a Pourbaix diagram (r2SCAN+U, with tabulated energies of ions and oxides) gives MnNbO4 (C2/m) a worst-case fractional loss of atoms except O and H by dissolution or volatilisation at pH 0 for potentials from 1.23 to 1.8 V of 50 % and a worst-case Pourbaix instability (pH = 0, E = 1.23 to 1.8 V) of 0.26 eV atom⁻¹.